Simulation summary

Crystal, Space group, System, Functional, Remark, Result, lab value
ScNiIn, #51, -, r2SCAN meta-GGA, -, energy above hull 0.0 meV/atom; cohesive energy 4.22 eV/atom; states at Fermi level 0.74 per eV per atom; unenhanced Sommerfeld coefficient 5.22 mJ/(mol K²); density 6.80 g/cm³, -
NbPd2, #71, uniaxially strained by +3% along [100], PBEsol+DMFT, -, electronic heat capacity coefficient γ 4.596 mJ/(mol K²), -
Ni2HfGe, #63, -, r2SCAN meta-GGA, -, energy above hull 69 meV/atom; cohesive energy 5.47 eV/atom; states at Fermi level 0.58 per eV per atom; unenhanced Sommerfeld coefficient 5.44 mJ/(mol K²); density 10.93 g/cm³; formation energy with spin-orbit coupling -0.581 eV/atom, -
ZrNi4Sb, #216, "(001) biaxial strain, ε = +2.4%", PBEsol+DMFT, -, electronic heat capacity coefficient γ 43.314 mJ/(mol K²), -
Y5MoWS12, C2, -, PBEsol+DMFT, -, electronic heat capacity coefficient γ 49.02 mJ/(mol K²), -
La3Ni, #62, -, r2SCAN meta-GGA, -, cohesive energy 4.28 eV/atom; states at Fermi level 1.08 per eV per atom; unenhanced Sommerfeld coefficient 10.20 mJ/(mol K²); density 6.47 g/cm³, -
Co5B2P, #140, -, r2SCAN meta-GGA, -, energy above hull 62 meV/atom; cohesive energy 5.18 eV/atom; states at Fermi level 0.47 per eV per atom; unenhanced Sommerfeld coefficient 8.80 mJ/(mol K²); density 7.89 g/cm³, -
amorphous Zr0.54Hf0.38Ba0.08O1.28N0.427, -, -, r2SCAN+rVV10, a learned potential made the glass, vibrational entropy at 300 K 2.47 k_B per atom; zero-point energy 66.2 meV/atom, -
ScNbO4, C2/m, -, PET-OMAD-S (machine-learned potential), -, lowest optical phonon at the zone centre (negative if imaginary) 78.26 cm⁻¹; mean linear thermal expansion coefficient at 300 K 2.482 10⁻⁶/K; mean Grüneisen parameter at 300 K 0.499; heat capacity at constant pressure at 300 K 114.30 J/(mol K); entropy at 298.15 K 113.10 J/(mol K), -
Zn2P2S7, #5, -, r2SCAN meta-GGA, -, vibrational entropy (50 K) 31 J/(mol K); vibrational entropy (100 K) 94 J/(mol K); vibrational entropy (200 K) 208 J/(mol K); vibrational entropy (298 K) 295 J/(mol K); vibrational entropy (600 K) 471 J/(mol K); vibrational entropy (1000 K) 607 J/(mol K), -
YCuO3, Pbcm, -, r2SCAN meta-GGA, -, vibrational entropy (50 K) 4.0 J/(mol K); vibrational entropy (100 K) 20.0 J/(mol K); vibrational entropy (200 K) 58.5 J/(mol K); vibrational entropy (298 K) 93.0 J/(mol K); vibrational entropy (600 K) 167.5 J/(mol K); vibrational entropy (1000 K) 228.5 J/(mol K), -
3R-silver indium oxide (AgInO2), -, -, PET-OMAD-S (machine-learned potential), -, mean linear thermal expansion coefficient at 300 K 7.054 10⁻⁶/K; mean Grüneisen parameter at 300 K 1.042; heat capacity at constant pressure at 300 K 83.20 J/(mol K); entropy at 298.15 K 108.20 J/(mol K), -
SrAg3In9, C2/m, -, r2SCAN meta-GGA, -, energy above hull 55 meV/atom; cohesive energy 2.61 eV/atom; states at Fermi level 0.38 per eV per atom; unenhanced Sommerfeld coefficient 11.4 mJ/(mol K²); density 7.60 g/cm³, -
RuRh3, #47, -, PET-OMAD-S (machine-learned potential), -, lowest optical phonon at the zone centre (negative if imaginary) 155.8 cm⁻¹; mean linear thermal expansion coefficient at 300 K 7.962 10⁻⁶/K; mean Grüneisen parameter at 300 K 2.381; heat capacity at constant pressure at 300 K 95.16 J/(mol K); entropy at 298.15 K 118.76 J/(mol K), -
SmNiGa, #189, element: Ni, "r2SCAN, harmonic", -, ratio of the lowest phonon gap's upper edge to its lower (1 if there is no gap) by r2SCAN 1.21; zero-point energy by r2SCAN 23.2 meV per atom; vibrational entropy at 298 K by r2SCAN 118.5 J/(mol K); mean frequency of Ni's vibrations by r2SCAN 136 cm⁻¹; mean force constant of Ni by r2SCAN 68 N/m; root-mean-square displacement of Ni along one axis at 0 K by r2SCAN 0.0482 Å, -
pyrochlore thulium titanate (Tm2Ti2O7), -, -, r2SCAN meta-GGA, -, vibrational entropy (50 K) 32 J/(mol K); vibrational entropy (100 K) 78 J/(mol K); vibrational entropy (200 K) 168 J/(mol K); vibrational entropy (298 K) 245 J/(mol K); vibrational entropy (600 K) 411 J/(mol K); vibrational entropy (1000 K) 546 J/(mol K), -
MnPbAl2, #139, at the lattice parameters of MnGaAl2, PBEsol+DMFT, -, electronic heat capacity coefficient γ 54.12 mJ/(mol K²), -
FeGe (iron germanide), #62, -, r2SCAN meta-GGA, -, energy above hull 113 meV/atom; cohesive energy 4.21 eV/atom; states at Fermi level 0.33 per eV per atom; unenhanced Sommerfeld coefficient 1.56 mJ/(mol K²); density 7.72 g/cm³, "FeGe (P213): Sommerfeld coefficient 10.6 mJ/(mol K²) (at low temperatures, from the heat capacity, on single crystals)"
Y3Co2Zn(110), #123, 4.7 Å thick film, PBEsol+DMFT, -, electronic heat capacity coefficient γ 20.052 mJ/(mol K²), -
Ca2ScMoO6, #14, -, r2SCAN+U, -, isochoric heat capacity (50 K) 22 J/(mol K); isochoric heat capacity (100 K) 77 J/(mol K); isochoric heat capacity (200 K) 158 J/(mol K); isochoric heat capacity (298 K) 196 J/(mol K); isochoric heat capacity (600 K) 233 J/(mol K); isochoric heat capacity (1000 K) 243 J/(mol K), -
L10 NiCu, #123, -, "r2SCAN, quasi-harmonic to first order, at constant pressure, with the electrons' part, if any", -, heat capacity at constant pressure at 300 K by r2SCAN 49.0 J/(mol K), "Cu0.5Ni0.5 (alloy, Fm-3m): heat capacity 24 J/(mol K) (nominal 50/50 alloy)"
SrMg3Cu2, #191, -, r2SCAN meta-GGA, -, energy above hull 60 meV/atom; cohesive energy 2.51 eV/atom; states at Fermi level 0.46 per eV per atom; unenhanced Sommerfeld coefficient 6.54 mJ/(mol K²); density 3.64 g/cm³, -
CoCu6Al, #166, -, PBEsol+DMFT, -, electronic heat capacity coefficient γ 65.416 mJ/(mol K²), -
Zn5Ga2Al4, #12, -, r2SCAN meta-GGA, -, energy above hull 88 meV/atom; cohesive energy 2.40 eV/atom; states at Fermi level 0.31 per eV per atom; unenhanced Sommerfeld coefficient 8.0 mJ/(mol K²); density 5.14 g/cm³, -